Computed values

According to PBEsol, Cd1 Pb1 Se2 (P4/nmm) has a lowest optical-branch frequency at the BZ center (negative for an imaginary mode) of -32.07 cm^-1.
According to HSE06, InO2H (Pnnm) has a calculated direct gap Eg^dir of 3.68 eV and a calculated E_gap with SO coupling of 3.68 eV. As measured, InO2H (Pmn21) has an optical gap of 3.7 eV (at an unstated temperature, by diffuse reflectance, on a powder).
At the r2SCAN level, calcium diazenide (I4/mmm) shows a relative change in magnetic moment per unit volumetric strain, (dM/M)/(dV/V) of 0.72 and a K of 82.1 GPa. When it is measured, the bulk modulus is 89 GPa (298 K, synchrotron powder XRD in a diamond-anvil cell).
According to r²SCAN with HSE06 band edges, Zr incorporated on the La sublattice (ZrLa) in La1 O6 Y3 (C2) (2a (0, 0, 0), allowed μi giving the lowest defect ΔHf) (remark: further charges may be stable) has a defect formation energy at mid-gap of -1.45 eV.
At the r²SCAN+U level, Cu1 Fe1 O5 Rh2 (P63/mmc) shows an incompressibility of 201 GPa.
According to r²SCAN+U, K2 Ni1 O4 Pb1 (C2) has a ⟨μ_spin(Ni)⟩ including induced moments of 2 μB.
According to r²SCAN+U, Cr1 O6 Pb2 Ta1 (Fm-3m) has a nearest-neighbour Ta–O distance of 1.98 Å, a nearest-neighbour Cr–O distance of 1.99 Å and a nearest-neighbour Pb–O distance of 2.81 Å.
At the MACE-MPA-0 (machine-learned potential) level, Al1 As2 In4 P3 (I-4m2) shows a lowest optical-branch frequency at the BZ center (negative for an imaginary mode) of 52.03 cm^-1.
At the r2SCAN level, Ge1 Nb2 O6 (R3) shows an electron occupation of the 2p subshell per oxygen atom of 4.8 and an oxygen 2p band centre (filled states only, valence band top at zero) of -3.16 eV.
According to r2SCAN, Nb4 Ni1 Si1 (P4/mcc) has a product of resistivity and electron mean free path along the least favourable axis of 22.0 ×10⁻¹⁶ Ω m².
At the r2SCAN level, B2 Ga1 Ni5 Zn2 (P4/mbm) shows a wavelength of the dip in R(λ) of 400 nm and a reflectivity at the dip wavelength of 33 %.
At the r²SCAN+rVV10 level, CH5O3P (P21/c) shows an average Bader volume per C atom of 13.0 Å³, an average Bader volume per H atom of 4.3 Å³, an average Bader volume per P atom of 3.5 Å³ and an average Bader volume per O atom of 17.9 Å³.